With PET-OMAD-S (machine-learned potential), we obtain for InBP2 [P-4m2] a lowest optical phonon frequency at Γ (imaginary shown as negative) of 124.3 cm^-1, an average linear thermal expansion coefficient at 300 K of 4.878 ppm/°C, a Grüneisen constant γ at 300 K of 0.771, an isobaric heat capacity C_p at T = 300 K of 80.52 J/(mol K) and a S(298.15 K) of 88.88 J/(mol K).
With r2SCAN+rVV10, quasi-harmonic to first order, at constant pressure, with the electrons' part, if any, we obtain for Ruddlesden-Popper K3Zn2F7 a heat capacity at constant pressure at 300 K (r2SCAN) of 276 J/(mol K).
With PET-OMAD-S (machine-learned potential), we obtain for Sc3RhAu2 [P-3m1] an average linear thermal expansion coefficient at 300 K of 11.84 ppm/°C, a Grüneisen constant γ at 300 K of 1.895, an isobaric heat capacity C_p at T = 300 K of 146.04 J/(mol K) and a S(298.15 K) of 244.20 J/(mol K).
Calculations on ordered Sr0.5Ca0.5O [P4/mmm] with PET-OMAD-S (machine-learned potential) yield an average linear thermal expansion coefficient at 300 K of 14.23 ppm/°C, a Grüneisen constant γ at 300 K of 1.747, an isobaric heat capacity C_p at T = 300 K of 45.20 J/(mol K) and a S(298.15 K) of 51.68 J/(mol K).
With PBEsol, harmonic, at constant volume, we obtain for Ba2SrCl6 [I4/mmm] a harmonic lattice specific heat at 298 K computed with the PBEsol functional of 216.9 J/(mol K).
Calculations on Zr5ZnSb3 [P6_3/mcm] with PET-MAD corrected by r2SCAN, by thermodynamic integration yield a heat of fusion by a potential corrected by DFT of 329.4 kJ/mol, a relative volume change upon melting from a DFT-corrected interatomic potential of 11.2 % and a melting point of 2030 K.
Calculations on HfTi2C3 [I4/mmm] with PET-OMAD-S (machine-learned potential) yield a lowest optical phonon frequency at Γ (imaginary shown as negative) of 166.1 cm^-1, an average linear thermal expansion coefficient at 300 K of 5.595 ppm/°C, a Grüneisen constant γ at 300 K of 1.453, an isobaric heat capacity C_p at T = 300 K of 109.98 J/(mol K) and a S(298.15 K) of 97.50 J/(mol K).
As measured, CsCl (CsCl type, Pm-3m) has a standard entropy of 100 J/(mol K) (298 K). As measured, CsCl (Pm-3m) has a linear thermal expansion coefficient of 55.5 10⁻⁶/K (298 to 573 K, thermomechanical analyser) and a Grüneisen parameter of 1.97 (expansion). As measured, CsCl (sII) has a heat capacity of 52.5 J/(mol K) (298.15 K). Calculations on beta-CsCl with DFT-LDA yield an average linear thermal expansion coefficient at 300 K of 24.81 ppm/°C, a Grüneisen constant γ at 300 K of 1.363, an isobaric heat capacity C_p at T = 300 K of 50.54 J/(mol K) and a S(298.15 K) of 100.10 J/(mol K).